DFT results

Crystal & Symmetry & System & Functional & Result & experiment \\
\hline
Sr4Te3Se & Pm-3m, no. 221 & - & PET-OMAD-S (machine-learned potential) & mean linear thermal expansivity at 300 K 19.66 ×10⁻⁶ K⁻¹; Grüneisen γ(300 K) 1.904; heat capacity C_p at 300 K 202.00 J/(mol K); S at 298.15 K 362.48 J/(mol K) & - \\
γ-molybdenum monocarbide (MoC) & - & at 5 GPa & DFT-PBEsol & minimum optical phonon frequency ω_min at the Γ point (imaginary modes negative) 563.3 cm-1; mean linear thermal expansivity at 300 K 3.472 ×10⁻⁶ K⁻¹; CTE perpendicular to c at 300 K 3.610 ×10⁻⁶ K⁻¹; c-axis coefficient of thermal expansion (CTE) at 300 K 3.195 ×10⁻⁶ K⁻¹; Grüneisen γ(300 K) 1.443; heat capacity C_p at 300 K 34.34 J/(mol K) & MoC (hexagonal) at ambient pressure: linear thermal expansion coefficient 5.76 10⁻⁶/K; MoC (phase not stated) at ambient pressure: linear thermal expansion coefficient 5.7 10⁻⁶/K (293 to 1273 K), linear thermal expansion coefficient 5.67 10⁻⁶/K (298 to 1273 K), heat capacity 30.9 J/(mol K) (298.15 K) \\
barium magnesium phosphide (BaMg2P2) & P-3m1, no. 164 & - & PET-OMAD-S (machine-learned potential) & minimum optical phonon frequency ω_min at the Γ point (imaginary modes negative) 106.2 cm-1; mean linear thermal expansivity at 300 K 13.67 ×10⁻⁶ K⁻¹; CTE perpendicular to c at 300 K 12.60 ×10⁻⁶ K⁻¹; c-axis coefficient of thermal expansion (CTE) at 300 K 15.80 ×10⁻⁶ K⁻¹; Grüneisen γ(300 K) 1.415; heat capacity C_p at 300 K 116.40 J/(mol K) & - \\
B2 TiRu & - & - & PET-OMAD-S (machine-learned potential) & mean linear thermal expansivity at 300 K 7.682 ×10⁻⁶ K⁻¹; Grüneisen γ(300 K) 1.770; heat capacity C_p at 300 K 46.16 J/(mol K); S at 298.15 K 53.32 J/(mol K) & - \\
Mg4P2Te & Fd-3m, no. 227 & - & r2SCAN, harmonic, at constant volume & harmonic heat capacity C_V at 298 K (r2SCAN) 156.8 J/(mol K) & - \\
PbBr2 & Fm-3m & - & PBEsol, harmonic & ratio of upper to lower edge frequency of the lowest phonon band gap (PBEsol, 1 if no gap) 1; phonon zero-point energy (ZPE) with the PBEsol functional 13.6 meV/atom; PBEsol vibrational entropy S_vib at 298 K 162.0 J/(mol K); harmonic lattice specific heat at 298 K computed with the PBEsol functional 73.8 J/(mol K) & PbBr2 (C23, Pnma): standard entropy 161.4 J/(mol K) (298 K); PbBr2 (Pnma): heat capacity 80.1 J/(mol K) (298.15 K, evaluated compilation) \\
lithium vanadium oxide (LiVO2) & I41/amd, no. 141 & - & harmonic phonons (r2SCAN+U, with PBE+U's Born charges) & ω_upper/ω_lower of the lowest-lying phonon gap (r2SCAN+U, 1 if none) 1; vibrational zero-point energy at the r2SCAN+U level 72.4 meV/atom; phonon entropy at 298 K calculated with r²SCAN+U 60.4 J/(mol K); C_V at 298 K (harmonic, r²SCAN+U) 74.0 J/(mol K) & - \\
RbAc2CuSeS3 & Cmcm, no. 63 & element: Cu & PBEsol, harmonic & ratio of upper to lower edge frequency of the lowest phonon band gap (PBEsol, 1 if no gap) 1.03; phonon zero-point energy (ZPE) with the PBEsol functional 25.1 meV/atom; PBEsol vibrational entropy S_vib at 298 K 329.6 J/(mol K); normalized first moment of the Cu partial phonon DOS (PBEsol) 93 cm-1; average force constant of the Cu atoms from DFT-PBEsol 43 N/m; Cu RMS thermal displacement per Cartesian direction at 0 K from PBEsol 0.0626 Å & - \\
Cu3Au-type HfIr3 & - & - & PET-OMAD-S (machine-learned potential) & minimum optical phonon frequency ω_min at the Γ point (imaginary modes negative) 131.0 cm-1; mean linear thermal expansivity at 300 K 7.306 ×10⁻⁶ K⁻¹; Grüneisen γ(300 K) 2.261; heat capacity C_p at 300 K 97.56 J/(mol K); S at 298.15 K 146.48 J/(mol K) & - \\
Hf2PtAl3 intermetallic & P63/mmc, no. 194 & - & PET-OMat, by thermodynamic integration & uMLIP-predicted melting point 1577 K; heat of fusion by a universal potential 157.2 kJ/mol; volume change on melting (universal potential) 8.5 % & - \\
CaMg2Bi2 intermetallic & P-3m1, no. 164 & at 2 GPa & PET-OMAD-S (machine-learned potential) & S at 298.15 K 194.25 J/(mol K) & - \\
L12 YPt3 & Pm-3m & - & PET-OMAD-S (machine-learned potential) & minimum optical phonon frequency ω_min at the Γ point (imaginary modes negative) 121.9 cm-1; mean linear thermal expansivity at 300 K 10.58 ×10⁻⁶ K⁻¹; Grüneisen γ(300 K) 2.360; heat capacity C_p at 300 K 98.52 J/(mol K); S at 298.15 K 155.84 J/(mol K) & - \\
α-cristobalite silicon dioxide (SiO2) & - & at 1.5 GPa & PET-OMAD-S (machine-learned potential) & minimum optical phonon frequency ω_min at the Γ point (imaginary modes negative) 57.22 cm-1; mean linear thermal expansivity at 300 K 17.94 ×10⁻⁶ K⁻¹; Grüneisen γ(300 K) 0.507; heat capacity C_p at 300 K 45.54 J/(mol K); S at 298.15 K 45.12 J/(mol K) & SiO2 (cristobalite (low-temperature form), P41212) at ambient pressure: heat capacity 10.56 cal/(mol K) (298 K); SiO2 (α-cristobalite, P41212) at ambient pressure: linear thermal expansion coefficient 12.5 10⁻⁶/K (293 to 373 K), standard entropy 42.7 J/(mol K) (298.15 K); SiO2 (α-quartz, P3121) at ambient pressure: Grüneisen parameter 0.67 (293 K) \\
terbium rhodium silicide (TbRhSi3) & I4mm, no. 107 & - & PBEsol, quasi-harmonic to first order, at constant pressure, with the electrons' part, if any & PBEsol specific heat at constant pressure at 300 K 114.0 J/(mol K) & - \\
scandium yttrium aluminum nitride (ScYAlN3) & P3m1, no. 156 & - & DFT-PBEsol & minimum optical phonon frequency ω_min at the Γ point (imaginary modes negative) 146.6 cm-1; mean linear thermal expansivity at 300 K 8.995 ×10⁻⁶ K⁻¹; CTE perpendicular to c at 300 K 8.995 ×10⁻⁶ K⁻¹; c-axis coefficient of thermal expansion (CTE) at 300 K 8.995 ×10⁻⁶ K⁻¹; Grüneisen γ(300 K) 1.929; heat capacity C_p at 300 K 117.06 J/(mol K) & - \\
D022 tantalum trialuminide (TaAl3) & I4/mmm, no. 139 & - & DFT-PBEsol & S at 298.15 K 96.16 J/(mol K) & - \\
Rh2Sn intermetallic & Pnma, no. 62 & element: Sn & a learned potential, harmonic, at constant volume, on a structure that the potential relaxed and DFT didn't & lattice specific heat C_v at 298 K (harmonic phonons, ML potential) 71.1 J/(mol K) & - \\
yttrium rhodium boride (YRhB4) & Cmmm, no. 65 & - & PBEsol, harmonic, at constant volume & harmonic lattice specific heat at 298 K computed with the PBEsol functional 100.8 J/(mol K) & - \\
Y4SeS3 & Pm-3m, no. 221 & - & PET-OMAD-S (machine-learned potential) & mean linear thermal expansivity at 300 K 9.835 ×10⁻⁶ K⁻¹; Grüneisen γ(300 K) 1.504; heat capacity C_p at 300 K 187.44 J/(mol K); S at 298.15 K 249.44 J/(mol K) & - \\
defect chalcopyrite mercury selenogallate (HgGa2Se4) & - & - & DFT-PBEsol & minimum optical phonon frequency ω_min at the Γ point (imaginary modes negative) 49.58 cm-1; mean linear thermal expansivity at 300 K 9.558 ×10⁻⁶ K⁻¹; Grüneisen γ(300 K) 0.675; heat capacity C_p at 300 K 167.30 J/(mol K); S at 298.15 K 278.04 J/(mol K) & - \\
lanthanum oxide hydroxide (LaO(OH)) & P21, no. 4 & - & PBEsol, harmonic, at constant volume & harmonic lattice specific heat at 298 K computed with the PBEsol functional 70.0 J/(mol K) & - \\
calcium tantalum hydride (CaTa2H6) & I4/mmm, no. 139 & element: H & PET-MAD, harmonic (on a structure that the potential relaxed and DFT didn't) & MLIP ratio of the top to the bottom of the first phonon gap (1 if gapless) 4.12; zero-point vibrational energy (ZPVE) from a machine-learning interatomic potential 162.8 meV/atom; MLIP vibrational entropy S_vib at 298 K 105.3 J/(mol K); lattice specific heat C_v at 298 K (harmonic phonons, ML potential) 85.5 J/(mol K); MLIP-predicted mean hydrogen phonon frequency 1232 cm-1; one-dimensional root-mean-square displacement of hydrogen at 298 K (MLIP) 0.125 Å & - \\
Tm4RuHg2Tl intermetallic & P4/mmm, no. 123 & - & PBEsol, quasi-harmonic to first order, at constant pressure, with the electrons' part, if any & PBEsol specific heat at constant pressure at 300 K 204.8 J/(mol K) & - \\
cesium iridium chloride (CsIrCl6) & R-3, no. 148 & element: Cs & a learned potential, harmonic, at constant volume, on a structure that the potential relaxed and DFT didn't & lattice specific heat C_v at 298 K (harmonic phonons, ML potential) 185.6 J/(mol K) & - \\
gold mercury arsenide (Au2HgAs2) & Cmcm, no. 63 & temperature: 600 & self-consistent phonons (a learned potential corrected by r2SCAN+rVV10, on DFT's structure as the potential relaxed it when warm) & SCPH vibrational entropy S_vib at 600 K (r2SCAN-corrected potential) 317.0 J/(mol K) & - \\
NaHF2 & R-3m & - & DFT-PBEsol & S at 298.15 K 88.36 J/(mol K) & standard entropy 91 J/(mol K) (trigonal, 298 K) \\
Al4Si7P5 & P-4m2, no. 115 & - & PBEsol, quasi-harmonic to first order, at constant pressure, with the electrons' part, if any & PBEsol specific heat at constant pressure at 300 K 331 J/(mol K) & - \\
pyrite-type ruthenium diselenide (RuSe2) & - & at 3 GPa & PET-OMAD-S (machine-learned potential) & minimum optical phonon frequency ω_min at the Γ point (imaginary modes negative) 134.2 cm-1; mean linear thermal expansivity at 300 K 7.375 ×10⁻⁶ K⁻¹; Grüneisen γ(300 K) 1.591; heat capacity C_p at 300 K 69.03 J/(mol K); S at 298.15 K 79.68 J/(mol K) & RuSe2 (Pa-3) at ambient pressure: linear thermal expansion coefficient 8.87 10⁻⁶/K (powder, 298 K, X-ray diffraction), heat capacity 69.87 J/(mol K) (298.15 K, adiabatic calorimetry); RuSe2 (pyrite type, Pa-3) at ambient pressure: standard entropy 81.6 J/(mol K) (298 K) \\
praseodymium neodymium antimonide (PrNdSb2) & R-3m, no. 166 & - & PBEsol, quasi-harmonic to first order, at constant pressure, with the electrons' part, if any & PBEsol specific heat at constant pressure at 300 K 99.2 J/(mol K) & - \\
Si2N2O & Cmc21 & at 8 GPa & DFT-PBEsol & minimum optical phonon frequency ω_min at the Γ point (imaginary modes negative) 208.1 cm-1; mean linear thermal expansivity at 300 K 2.766 ×10⁻⁶ K⁻¹; Grüneisen γ(300 K) 0.397; heat capacity C_p at 300 K 67.70 J/(mol K); S at 298.15 K 52.10 J/(mol K) & Si2N2O (Cmc21) at ambient pressure: linear thermal expansion coefficient 2.86 10⁻⁶/K (polycrystal, 100% dense, 293 to 473 K, differential dilatometry); Si2N2O (sinoite, Cmc21) at ambient pressure: standard entropy 44.26 J/(mol K) (298.15 K) \\
beryllium (Be) & P63/mmc, no. 194 & at 4.5 GPa & DFT-PBEsol & S at 298.15 K 8.178 J/(mol K) & Be (hcp, P63/mmc) at ambient pressure: standard entropy 9.5 J/(mol K) (298 K) \\
nickel manganese oxide (Ni3MnO4) & Cmmm, no. 65 & - & r2SCAN+U, quasi-harmonic to first order, at constant pressure, with the electrons' part, if any & heat capacity at constant pressure at 300 K (r2SCAN+U) 167.2 J/(mol K) & - \\